Nb2BP2O10(PO4) (P1, No. 1), pH: 7 by a Pourbaix diagram (r2SCAN, with tabulated energies of ions and oxides) -> Gibbs free energy relative to the stable Pourbaix phases at 1.23 V and pH 7 0.18 eV per atom, fraction of non-O, non-H atoms dissolved or released as gas at pH 7 and 1.23 V 67 %